At the HSE level, Ba2ZnTeO6 (R-3m) shows a computed Eg (direct) of 3.90 eV, a computed band-gap energy (incl. SOC) of 3.85 eV and a computed minimum direct band gap with spin-orbit coupling of 3.89 eV. Experiment gives it a band gap of 3.52 eV (12-layer polytype, powder, UV-visible absorption). At the r²SCAN level, Ta5Nb2W5 (C2/m) shows a bulk modulus of 242 GPa. According to r²SCAN+rVV10, InAsSe (Pnma) (temperature: 300 K) has a lattice component of thermal conductivity (κl) of 5.3 W/(m K), a lattice thermal conductivity κ_pure of isotopically pure material of 5.4 W/(m K), a lattice thermal conductivity at a crystallite size of 100 nm of 3.2 W/(m K), a lattice contribution to the thermal diffusivity of 3.6 mm²/s, a CV per unit volume of 1.48 MJ/(m³ K) and a heat-capacity-weighted mean anharmonic linewidth relative to frequency (%) of 1.4. According to r²SCAN, an isolated Si solute atom in Ga2Ti7O6 (C2/m) (remark: it replaces Ga; with a chemical potential of -0.45 eV for the replaced atom) has a ΔH_sol (elemental solute reference) of -0.85 eV.